At the optB86b-vdW level, monoclinic Se5Te (C2) shows a calculated energy band gap of 0.38 eV. At the DFT (PBEsol) level, InAlN2 (R-3m) shows a mean atomic volume of 10.4 Å³/atom. According to DFT (r2SCAN), monoclinic N4OSn2Zn3 (Cc) has a mass density of 6.36 g cm⁻³, an energy relative to the most stable decomposition products of 28 meV per atom and a cohesive energy of the solid of 3.66 eV/atom. According to PBEsol, of the electrons alone, at long wavelengths, monoclinic Ag5F12H2 (C2/m) has a refractive index of 2.512 and a Δn of 1.900. At the DFT (PBEsol) level, monoclinic AuLa2Pt3Si2Sn2 (C2) shows a mass density of 10.74 g cm⁻³, an average nearest-neighbor distance ⟨dNN⟩ of 2.670 angstrom, an a-axis length of 6.269 angstrom, a unit-cell parameter b of 10.56 angstrom, a c-axis length of 6.331 angstrom and an angle β between the conventional lattice vectors a and c of 92.73 degrees. According to anisotropic Eliashberg theory in PBEsol, cubic Sc-Tc-Be compound Sc2TcBe (Fm-3m) has a superconducting transition temperature from anisotropic Eliashberg theory of 2.7 K. According to DFT (PBEsol), bcc lithium metal has an a-axis length of 3.434 angstrom, a mass density of 0.569 g cm⁻³, an average nearest-neighbor distance ⟨dNN⟩ of 2.974 angstrom, a shortest Li–neighbor distance in the first coordination shell of 2.974 angstrom and a first-shell Li bond distance (max.) of 2.974 angstrom. In experiments on it, a = 3.5 Å (bcc, 298 K) and the density is 0.534 g/cm³ (specific gravity). At the DFT (r2SCAN) level, tetragonal Ni5Pd6S2 (nickel palladium sulfide) (I-4m2) (remark: the magnetic order is undecided) shows a largest local moment of 0.39 μB, a Js of 0.14 T, a magnitude of the spin polarisation of the Fermi-level density of states of 29 % and a lowest energy among non-FM spin configurations, referenced to FM of 1 meV per magnetic atom. According to DFT (PBEsol), rock-salt SrTe (Fm-3m) has a mean atomic volume of 36.0 Å³/atom. At the DFT (r2SCAN) level, monoclinic ClHg3O (C2/c) shows an E_form of -0.47 eV/atom. According to PBE0@PBE, wurtzite ZnO (P63mc) (+0.8% biaxial strain in the (0001) plane) has a calculated Eg^dir of 3.289 eV. As measured, unstrained ZnO (P63mc) has a band gap of 3.37 eV (300 K). According to r²SCAN+rVV10, monoclinic Lu2Po4Sr (P2/m) has a magnetization M of 0.00 Bohr magnetons per atom. According to r²SCAN+rVV10, trigonal LiCaAcN2 (lithium calcium actinium nitride) (P3m1) has a lowest zone-centre optical mode frequency of 92 cm^-1, a highest Γ-point phonon frequency including LO–TO splitting of 560 cm^-1 and an average polar-mode frequency ⟨ω⟩ of 143 cm^-1. According to r²SCAN+D4, tetragonal I2LaLuO2 (P4mm) has an E_form of -2.99 eV/atom. According to hybrid DFT (HSE06), Si2N2IBr (C2) has a calculated smallest direct gap of 4.38 eV. According to DFT (r2SCAN), KPtZn (P4/nmm) has an E_form of -0.28 eV/atom. At the PET-MAD-S 1.6 (machine-learned potential) level, hexagonal TaW2N3 (tantalum tungsten nitride) (P-6m2) shows a compression modulus of 305 GPa. At the DFT (PBE) level, tetragonal Y-Pt-Sn compound Y2Pt2Sn (P4/mbm) (spin polarization neglected) shows a mass density of 10.23 g cm⁻³, a cohesive energy of the solid of 5.65 eV/atom and a DOS at EF of 0.46 per eV per atom. At the DFT (r2SCAN) level, Nb (Im-3m) shows an average DOS within approximately ±0.2 eV of the Fermi level of 1.448 states/eV per atom, a mean carrier speed at the Fermi energy of 5.856 10⁵ m/s, a Drude ħω_p (rms average over x, y and z) of 9.285 eV and a ρ × λ (directional average) of 3.958 10⁻¹⁶ Ω m². As measured, it has a plasma energy of 7.21 eV (from infrared Drude fit, optical) and a product of resistivity and mean free path of 3.72 10⁻¹⁶ Ω m² (the material constant of Mayadas et al.). According to DFT (r2SCAN), monoclinic Rb3Gd2O5 (rubidium gadolinium oxide) (P2/m) has a mass density of 5.88 g cm⁻³, an energy relative to the most stable decomposition products of 27 meV per atom and a cohesive energy of the solid of 4.94 eV/atom. At the DFT (PBEsol) level, TaSiC2 (P-4m2) shows an elastic constant C13 of 149.7 GPa, an elastic constant C33 of 341.5 GPa, an elastic constant C44 of 68.12 GPa, a Drude ħω_p (rms average over x, y and z) of 4.661 eV, a basal-plane Drude plasma energy ħω_p of 5.055 eV and a Drude plasma energy ħω_p along the c axis of 3.751 eV. At the r²SCANh level, Ba2CrRuO6 (Fm-3m) shows a r2SCANh band gap of 1.98 eV and a r²SCANh direct–fundamental gap difference of 0.04 eV. At the DFT (r2SCAN) level, RbMo3S3 (P63/m) shows a mass density of 4.92 g cm⁻³ and a cohesive energy of the solid of 4.74 eV/atom. According to MACE-MPA-0 (machine-learned potential), osbornite (titanium nitride) ([001] axis strained uniaxially by +1.2%) has a mean atomic volume of 9.6 Å³/atom. When unstrained TiN (Fm-3m) is measured, the volume is 9.49 Å³/atom (diffraction).